As measured, Ag5Pb2O6 (P-31m, Z = 1, diffraction) is found to have a unit cell volume of 195.4 Å³.
Pr2O3 (P-3m1, 5 atoms per cell, powder X-ray diffraction) was studied experimentally, and its unit cell volume equals 77.02 Å³.
As measured, CoHgC4Se4N4 (I-4, Z = 2, 213 K, diffraction) is found to have a unit cell volume of 588 Å³.
As measured, In2S3 (β, I41/amd, Z = 16, single crystal, X-ray Weissenberg) is found to have a unit cell volume of 1867 Å³.
CdO (cubic, Fm-3m, Z = 4) was studied experimentally, and its unit cell volume equals 103.5 Å³.
Ni3S4 (spinel, Fd-3m, 56 atoms per cell) was studied experimentally, and its unit cell volume equals 850.9 Å³.
As measured, Co2MnSi (L2_1 Heusler, Fm-3m, 16 atoms per cell) is found to have a unit cell volume of 180.4 Å³.
As measured, HoFe2B2 (ThCr2Si2 type, I4/mmm, 10 atoms per cell, 298 K) is found to have a unit cell volume of 117.2 Å³.
NbIr3 (Pm-3m, 4 atoms per cell, diffraction) was studied experimentally, and its unit cell volume equals 59 Å³.
Bi2Te3 (tetradymite-type, R-3m, hexagonal axes, 15 atoms per cell) was studied experimentally, and its unit cell volume equals 509 Å³.
NbNi2Sn (Fm-3m, Z = 4, diffraction) was studied experimentally, and its unit cell volume equals 235.9 Å³.
Rb2ZnF4 (K2NiF4 type, I4/mmm, 14 atoms per cell) was studied experimentally, and its unit cell volume equals 223.7 Å³.
CeCo2P2 (I4/mmm, 10 atoms per cell) was studied experimentally, and its unit cell volume equals 145.7 Å³.
CuAlTe2 (chalcopyrite, I-42d, 16 atoms per cell) was studied experimentally, and its unit cell volume equals 420.1 Å³.
As measured, Cs2CdSn3Se8 (P212121, 56 atoms per cell, 293 K, diffraction) is found to have a unit cell volume of 1873 Å³.
Pr6Ti2S7O6 (P21/m, Z = 2, 153 K, diffraction) was studied experimentally, and its unit cell volume equals 767.6 Å³.
As measured, SiO2 (P42/mnm, 6 atoms per cell, diffraction) is found to have a unit cell volume of 46.51 Å³.
NaEuP2H4CO7 (P21/c, Z = 4, 100 K, diffraction) was studied experimentally, and its unit cell volume equals 668.3 Å³.
Os (hexagonal, P63/mmc, 2 atoms per cell) was studied experimentally, and its unit cell volume equals 27.88 Å³.
As measured, Sb2Te3 (tellurantimony, R-3m, hexagonal axes, 15 atoms per cell) is found to have a unit cell volume of 479.1 Å³.
As measured, LaZnSbO (P4/nmm, 8 atoms per cell, powder, 293 K, X-ray diffraction) is found to have a unit cell volume of 170.4 Å³.
Zr (Im-3m, 2 atoms per cell, diffraction) was studied experimentally, and its unit cell volume equals 47.44 Å³.
As measured, C8H12ClCu (P-1, 44 atoms per cell, 173 K, diffraction) is found to have a unit cell volume of 433.5 Å³.
As measured, K2V2C2O13NH7 (P-1, 54 atoms per cell, 303 K, diffraction) is found to have a unit cell volume of 610.1 Å³.
CaBi6P4O20 (P-1, Z = 1, 293 K, diffraction) was studied experimentally, and its unit cell volume equals 415.7 Å³.
As measured, EuCu5In (R-3m, hexagonal axes, Z = 6) is found to have a unit cell volume of 686.5 Å³.
As measured, NaV3P3O12 (Imma, 76 atoms per cell, diffraction) is found to have a unit cell volume of 894.5 Å³.
NdZnPO (R-3m, hexagonal axes, 24 atoms per cell, single crystal, single-crystal X-ray diffraction) was studied experimentally, and its unit cell volume equals 424.3 Å³.
LaZn11 (I41/amd, Z = 4, single crystal, 295 K, powder XRD) was studied experimentally, and its unit cell volume equals 787.4 Å³.
NbSe2 (2Ha-NbS2 type, P63/mmc, 6 atoms per cell, 298 K) was studied experimentally, and its unit cell volume equals 128.9 Å³.
FeP4 (C2221, 20 atoms per cell, diffraction) was studied experimentally, and its unit cell volume equals 282.7 Å³.
As measured, Fe4N (P-43m, 5 atoms per cell, diffraction) is found to have a unit cell volume of 54.44 Å³.